DFT results

Calculations on CaNi6Ga4 [P-6m2] with DFT-r2SCAN yield an electric field gradient (EFG) Vzz at calcium nuclei of -1.20 ×10²¹ V/m², a (Vxx − Vyy)/Vzz at the Ca site of 0.00, a Ca quadrupolar coupling constant CQ (absolute value) of 1.18 MHz and a Ca NQR frequency ν_NQR (highest line) of 0.253 MHz.
Calculations on La2Zn3GaGe4 [P-4m2] with DFT-r2SCAN yield an optical dielectric constant (real part, 633 nm) of -0.45 and an imaginary part of the dielectric constant at a wavelength of 633 nm of 30.
Experimentally, RbSrCO3F (P-6m2) has a volume of 16.65 Å³/atom (293 K, diffraction). Calculations on RbSrCO3F [P-6m2] with r2SCAN+D3(BJ) yield an average volume per atom of 16 Å^3/atom.
With r2SCAN+rVV10, we obtain for AgCu2NbSe4 [P-42m] a ΔEf of -0.5 eV per atom.
Calculations on LiMg2RuH7 [P63/mmc] with DFT-r2SCAN yield a ΔEf of -0.4 eV per atom.
With DFT-r2SCAN, we obtain for LiMnIO6 [P312] a ΔE to next VB (same spin) of 0.17 eV.
With DFT-PBEsol, we obtain for Mo3W2Ru [P4/mmm] a near-Fermi-level density of states (DOS, window half-width ≈ 0.2 eV) of 0.958 states/eV per atom, a polycrystalline shear modulus in the Voigt-Reuss-Hill approximation of 115.9 GPa, a Hill Young's modulus EH of 307.6 GPa, an elastic constant C11 of 447.3 GPa, an elastic constant C12 of 225.4 GPa and an elastic constant C13 of 224.2 GPa.
With DFT-r2SCAN, we obtain for the neutral Vac_Ti defect (site 2 of 2) in TiNbC [R3m] (periodic cell with 24 atoms) a near-Fermi-level density of states (DOS, window half-width ≈ 0.4 eV) of 0.587 states/eV per atom.
Calculations on Cu3CS4 [I-42m] (+1% uniaxial strain along [001], other dimensions held) with DFT-PBEsol yield a strain energy of 0.720 meV per atom and a uniaxial stress (tension positive) of 1.445 GPa.
Experimentally, Na2ZnO2 (phase not stated) has a formation enthalpy of -188 kcal/mol (298 K). With DFT-r2SCAN, we obtain for Na2ZnO2 [P21/c] a ΔEf of -1.5 eV per atom.
Experimentally, In0.5Al0.5N (alloy, wurtzite, P63mc) has an optical gap of 2.56 eV (film, sputtered on sapphire, degenerate n-type 10^20-10^21 cm-3, Burstein-Moss shifted). Calculations on ordered In0.5Al0.5N [I-42d] with DD-RSH-CAM with spin-orbit coupling yield a theoretical bandgap of 2.9 eV.
Calculations on La3RhPt8 [R-3m] with DFT-r2SCAN yield a La-5d N(EF) per eV per La atom of 0.48, a La-4f N(EF) per eV per La atom of 0.073, a Rh-4d N(EF) per eV per Rh atom of 0.96 and a Pt-5d N(EF) per eV per Pt atom of 0.56.
With r2SCAN+rVV10 shifted to the HSE06 gap, we obtain for Sr2AlGeAs [P21/m] a RI (long-wavelength limit) of 3.51, a high-frequency dielectric constant ε∞ of 12.3, a refractive index at 589 nm of 3.62, a long-wavelength birefringence of 0.693, a double refraction for 589 nm light of 0.208 and a direct optical absorption onset E_onset at 1 μm⁻¹ of 1.15 eV.
Calculations on the neutral Vac_O defect in tetragonal perovskite SrHfO3 (4a site (0, 0, 0.25), O-rich conditions) with DFT-r2SCAN yield a change in total magnetic moment of 0.0 Bohr magnetons.
With r2SCAN+rVV10, we obtain for Cs2TlPaS4 [P2/m] a K/G of 1.86, a P-wave velocity VP of 3.27 km/s, a transverse elastic wave velocity vt of 1.83 km/s, an average sound velocity of 2.04 km/s, a θ_Debye of 191 K and a minimum phonon thermal conductivity of 0.38 W m-1 K-1.
With r2SCAN+rVV10, we obtain for KAgSe2 [C2/c] an average volume per atom of 27 Å^3/atom.